[r2SCAN+U] W2CoLi2O8 (No. 2): entropy of lattice vibrations at 50 K = 13 J/(mol K), entropy of lattice vibrations at 100 K = 51 J/(mol K), entropy of lattice vibrations at 200 K = 146 J/(mol K), entropy of lattice vibrations at 298 K = 230 J/(mol K), entropy of lattice vibrations at 600 K = 420 J/(mol K), entropy of lattice vibrations at 1000 K = 576 J/(mol K)
[r2SCAN+U] Fr2LiCeBr6 (Fm-3m): entropy of lattice vibrations at 50 K = 147 J/(mol K), entropy of lattice vibrations at 100 K = 278 J/(mol K), entropy of lattice vibrations at 200 K = 437 J/(mol K), entropy of lattice vibrations at 298 K = 533 J/(mol K), entropy of lattice vibrations at 600 K = 706 J/(mol K), entropy of lattice vibrations at 1000 K = 833 J/(mol K)
[r2SCAN] AgTaTeO6 (P-31c): entropy of lattice vibrations at 50 K = 31.5 J/(mol K), entropy of lattice vibrations at 100 K = 72.9 J/(mol K), entropy of lattice vibrations at 200 K = 144.9 J/(mol K), entropy of lattice vibrations at 298 K = 206.1 J/(mol K), entropy of lattice vibrations at 600 K = 339.3 J/(mol K), entropy of lattice vibrations at 1000 K = 448.2 J/(mol K)
[r2SCAN] MnB4 (No. 58): entropy of lattice vibrations at 50 K = 0.5 J/(mol K), entropy of lattice vibrations at 100 K = 3.0 J/(mol K), entropy of lattice vibrations at 200 K = 19.5 J/(mol K), entropy of lattice vibrations at 298 K = 41.5 J/(mol K), entropy of lattice vibrations at 600 K = 103.5 J/(mol K), entropy of lattice vibrations at 1000 K = 161.0 J/(mol K)
[r2SCAN+rVV10] HfSeS (No. 156): entropy of lattice vibrations at 50 K = 12.9 J/(mol K), entropy of lattice vibrations at 100 K = 35.7 J/(mol K), entropy of lattice vibrations at 200 K = 74.1 J/(mol K), entropy of lattice vibrations at 298 K = 100.8 J/(mol K), entropy of lattice vibrations at 600 K = 151.2 J/(mol K), entropy of lattice vibrations at 1000 K = 189.0 J/(mol K)
[r2SCAN+U] Mn2FeGaO6 (P1): entropy of lattice vibrations at 50 K = 6 J/(mol K), entropy of lattice vibrations at 100 K = 32 J/(mol K), entropy of lattice vibrations at 200 K = 105 J/(mol K), entropy of lattice vibrations at 298 K = 173 J/(mol K), entropy of lattice vibrations at 600 K = 323 J/(mol K), entropy of lattice vibrations at 1000 K = 444 J/(mol K)
[r2SCAN+U] VMgF6 (No. 2): entropy of lattice vibrations at 50 K = 11.2 J/(mol K), entropy of lattice vibrations at 100 K = 43.2 J/(mol K), entropy of lattice vibrations at 200 K = 114.4 J/(mol K), entropy of lattice vibrations at 298 K = 172.8 J/(mol K), entropy of lattice vibrations at 600 K = 296.0 J/(mol K), entropy of lattice vibrations at 1000 K = 394.4 J/(mol K)
[r2SCAN+rVV10] GaScBa2S5 (No. 36): entropy of lattice vibrations at 50 K = 31.5 J/(mol K), entropy of lattice vibrations at 100 K = 95.4 J/(mol K), entropy of lattice vibrations at 200 K = 207.9 J/(mol K), entropy of lattice vibrations at 298 K = 287.1 J/(mol K), entropy of lattice vibrations at 600 K = 437.4 J/(mol K), entropy of lattice vibrations at 1000 K = 550.8 J/(mol K)
[r2SCAN] double perovskite IrMgNd2O6: entropy of lattice vibrations at 50 K = 15 J/(mol K), entropy of lattice vibrations at 100 K = 53 J/(mol K), entropy of lattice vibrations at 200 K = 135 J/(mol K), entropy of lattice vibrations at 298 K = 206 J/(mol K), entropy of lattice vibrations at 600 K = 359 J/(mol K), entropy of lattice vibrations at 1000 K = 481 J/(mol K)
[r2SCAN+U] CrTl2NaF6 (No. 225): entropy of lattice vibrations at 50 K = 54 J/(mol K), entropy of lattice vibrations at 100 K = 127 J/(mol K), entropy of lattice vibrations at 200 K = 243 J/(mol K), entropy of lattice vibrations at 298 K = 327 J/(mol K), entropy of lattice vibrations at 600 K = 489 J/(mol K), entropy of lattice vibrations at 1000 K = 614 J/(mol K)
[r2SCAN+U] MoHoSr2O6 (No. 14): entropy of lattice vibrations at 50 K = 19 J/(mol K), entropy of lattice vibrations at 100 K = 68 J/(mol K), entropy of lattice vibrations at 200 K = 164 J/(mol K), entropy of lattice vibrations at 298 K = 240 J/(mol K), entropy of lattice vibrations at 600 K = 395 J/(mol K), entropy of lattice vibrations at 1000 K = 518 J/(mol K)
[r2SCAN] itsiite (CaBa2Si4B2O14): entropy of lattice vibrations at 50 K = 30 J/(mol K), entropy of lattice vibrations at 100 K = 99 J/(mol K), entropy of lattice vibrations at 200 K = 242 J/(mol K), entropy of lattice vibrations at 298 K = 368 J/(mol K), entropy of lattice vibrations at 600 K = 667 J/(mol K), entropy of lattice vibrations at 1000 K = 932 J/(mol K)
[r2SCAN] cubic NiP2 (Pa-3): entropy of lattice vibrations at 50 K = 1.2 J/(mol K), entropy of lattice vibrations at 100 K = 9.0 J/(mol K), entropy of lattice vibrations at 200 K = 33.9 J/(mol K), entropy of lattice vibrations at 298 K = 56.4 J/(mol K), entropy of lattice vibrations at 600 K = 103.5 J/(mol K), entropy of lattice vibrations at 1000 K = 140.4 J/(mol K); vs measured: NiP2 (C2/c): standard entropy 73.3 J/(mol K) (298 K)
[r2SCAN] CuTb3SiS7 (No. 173): entropy of lattice vibrations at 50 K = 35 J/(mol K), entropy of lattice vibrations at 100 K = 112 J/(mol K), entropy of lattice vibrations at 200 K = 250 J/(mol K), entropy of lattice vibrations at 298 K = 352 J/(mol K), entropy of lattice vibrations at 600 K = 547 J/(mol K), entropy of lattice vibrations at 1000 K = 697 J/(mol K)
[r2SCAN+rVV10] IrSbSe4 (C2/m): entropy of lattice vibrations at 50 K = 21.0 J/(mol K), entropy of lattice vibrations at 100 K = 69.0 J/(mol K), entropy of lattice vibrations at 200 K = 150.0 J/(mol K), entropy of lattice vibrations at 298 K = 205.2 J/(mol K), entropy of lattice vibrations at 600 K = 306.6 J/(mol K), entropy of lattice vibrations at 1000 K = 382.2 J/(mol K)
[r2SCAN+rVV10] MgSrBaTe3 (No. 62): entropy of lattice vibrations at 50 K = 51.0 J/(mol K), entropy of lattice vibrations at 100 K = 120.6 J/(mol K), entropy of lattice vibrations at 200 K = 211.8 J/(mol K), entropy of lattice vibrations at 298 K = 268.8 J/(mol K), entropy of lattice vibrations at 600 K = 371.4 J/(mol K), entropy of lattice vibrations at 1000 K = 447.6 J/(mol K)
[r2SCAN+rVV10] CaSn(H2PO2)6 (R-3): entropy of lattice vibrations at 50 K = 61 J/(mol K), entropy of lattice vibrations at 100 K = 166 J/(mol K), entropy of lattice vibrations at 200 K = 352 J/(mol K), entropy of lattice vibrations at 298 K = 496 J/(mol K), entropy of lattice vibrations at 600 K = 845 J/(mol K), entropy of lattice vibrations at 1000 K = 1168 J/(mol K)
[r2SCAN] Dy2O2S (No. 164): entropy of lattice vibrations at 50 K = 9.0 J/(mol K), entropy of lattice vibrations at 100 K = 33.0 J/(mol K), entropy of lattice vibrations at 200 K = 82.0 J/(mol K), entropy of lattice vibrations at 298 K = 121.5 J/(mol K), entropy of lattice vibrations at 600 K = 200.5 J/(mol K), entropy of lattice vibrations at 1000 K = 262.5 J/(mol K)
[r2SCAN+rVV10] cubic CdCsCl3 (No. 221): entropy of lattice vibrations at 50 K = 42.5 J/(mol K), entropy of lattice vibrations at 100 K = 99.5 J/(mol K), entropy of lattice vibrations at 200 K = 175.0 J/(mol K), entropy of lattice vibrations at 298 K = 222.0 J/(mol K), entropy of lattice vibrations at 600 K = 308.0 J/(mol K), entropy of lattice vibrations at 1000 K = 371.0 J/(mol K)
[r2SCAN] YSc5N6 (C2/m): entropy of lattice vibrations at 50 K = 4 J/(mol K), entropy of lattice vibrations at 100 K = 30 J/(mol K), entropy of lattice vibrations at 200 K = 116 J/(mol K), entropy of lattice vibrations at 298 K = 198 J/(mol K), entropy of lattice vibrations at 600 K = 379 J/(mol K), entropy of lattice vibrations at 1000 K = 526 J/(mol K)
[r2SCAN+rVV10] Cu(HSeO3)2 (P21/c): entropy of lattice vibrations at 50 K = 23 J/(mol K), entropy of lattice vibrations at 100 K = 65 J/(mol K), entropy of lattice vibrations at 200 K = 144 J/(mol K), entropy of lattice vibrations at 298 K = 208 J/(mol K), entropy of lattice vibrations at 600 K = 352 J/(mol K), entropy of lattice vibrations at 1000 K = 475 J/(mol K)
[r2SCAN] LaAs2P (Pm): entropy of lattice vibrations at 50 K = 15.6 J/(mol K), entropy of lattice vibrations at 100 K = 49.6 J/(mol K), entropy of lattice vibrations at 200 K = 103.6 J/(mol K), entropy of lattice vibrations at 298 K = 139.6 J/(mol K), entropy of lattice vibrations at 600 K = 207.2 J/(mol K), entropy of lattice vibrations at 1000 K = 257.6 J/(mol K)
[r2SCAN] chalcopyrite CuInSe2 (I-42d): entropy of lattice vibrations at 50 K = 25.2 J/(mol K), entropy of lattice vibrations at 100 K = 63.6 J/(mol K), entropy of lattice vibrations at 200 K = 121.2 J/(mol K), entropy of lattice vibrations at 298 K = 158.4 J/(mol K), entropy of lattice vibrations at 600 K = 226.8 J/(mol K), entropy of lattice vibrations at 1000 K = 277.2 J/(mol K); vs measured: standard entropy 158.2 J/(mol K) (298.15 K, adiabatic calorimetry)
[r2SCAN+rVV10] SrSn2Cl6·5H2O (No. 15): entropy of lattice vibrations at 50 K = 74 J/(mol K), entropy of lattice vibrations at 100 K = 204 J/(mol K), entropy of lattice vibrations at 200 K = 415 J/(mol K), entropy of lattice vibrations at 298 K = 569 J/(mol K), entropy of lattice vibrations at 600 K = 876 J/(mol K), entropy of lattice vibrations at 1000 K = 1126 J/(mol K)
[r2SCAN] RuMgO4 (No. 30): entropy of lattice vibrations at 50 K = 3.6 J/(mol K), entropy of lattice vibrations at 100 K = 17.4 J/(mol K), entropy of lattice vibrations at 200 K = 58.8 J/(mol K), entropy of lattice vibrations at 298 K = 98.4 J/(mol K), entropy of lattice vibrations at 600 K = 187.2 J/(mol K), entropy of lattice vibrations at 1000 K = 259.8 J/(mol K)
[r2SCAN] HfScAgS4 (No. 74): entropy of lattice vibrations at 50 K = 27.3 J/(mol K), entropy of lattice vibrations at 100 K = 74.2 J/(mol K), entropy of lattice vibrations at 200 K = 157.5 J/(mol K), entropy of lattice vibrations at 298 K = 218.4 J/(mol K), entropy of lattice vibrations at 600 K = 334.6 J/(mol K), entropy of lattice vibrations at 1000 K = 422.8 J/(mol K)
[r2SCAN] zinc-blende MgS: entropy of lattice vibrations at 50 K = 3.6 J/(mol K), entropy of lattice vibrations at 100 K = 13.0 J/(mol K), entropy of lattice vibrations at 200 K = 33.6 J/(mol K), entropy of lattice vibrations at 298 K = 50.0 J/(mol K), entropy of lattice vibrations at 600 K = 82.4 J/(mol K), entropy of lattice vibrations at 1000 K = 107.4 J/(mol K); vs measured: MgS (niningerite, Fm-3m): standard entropy 50.3 J/(mol K) (298.15 K)
[r2SCAN+rVV10] Sn2SrAs2 (No. 166): entropy of lattice vibrations at 50 K = 30.0 J/(mol K), entropy of lattice vibrations at 100 K = 83.5 J/(mol K), entropy of lattice vibrations at 200 K = 159.0 J/(mol K), entropy of lattice vibrations at 298 K = 206.5 J/(mol K), entropy of lattice vibrations at 600 K = 292.0 J/(mol K), entropy of lattice vibrations at 1000 K = 355.5 J/(mol K)
[r2SCAN] Sr2NdTaO6 (P21/c): entropy of lattice vibrations at 50 K = 22 J/(mol K), entropy of lattice vibrations at 100 K = 74 J/(mol K), entropy of lattice vibrations at 200 K = 172 J/(mol K), entropy of lattice vibrations at 298 K = 249 J/(mol K), entropy of lattice vibrations at 600 K = 405 J/(mol K), entropy of lattice vibrations at 1000 K = 528 J/(mol K)
[r2SCAN+U] Co10Ba3O17 (No. 166): entropy of lattice vibrations at 50 K = 36 J/(mol K), entropy of lattice vibrations at 100 K = 132 J/(mol K), entropy of lattice vibrations at 200 K = 366 J/(mol K), entropy of lattice vibrations at 298 K = 576 J/(mol K), entropy of lattice vibrations at 600 K = 1029 J/(mol K), entropy of lattice vibrations at 1000 K = 1395 J/(mol K)
[r2SCAN] Cr3RbS5 (No. 12): entropy of lattice vibrations at 50 K = 18.0 J/(mol K), entropy of lattice vibrations at 100 K = 64.8 J/(mol K), entropy of lattice vibrations at 200 K = 162.9 J/(mol K), entropy of lattice vibrations at 298 K = 238.5 J/(mol K), entropy of lattice vibrations at 600 K = 385.2 J/(mol K), entropy of lattice vibrations at 1000 K = 498.6 J/(mol K)
[r2SCAN+rVV10] Ga2MgSe4 (No. 82): entropy of lattice vibrations at 50 K = 32.2 J/(mol K), entropy of lattice vibrations at 100 K = 88.2 J/(mol K), entropy of lattice vibrations at 200 K = 179.2 J/(mol K), entropy of lattice vibrations at 298 K = 242.2 J/(mol K), entropy of lattice vibrations at 600 K = 359.8 J/(mol K), entropy of lattice vibrations at 1000 K = 448.0 J/(mol K)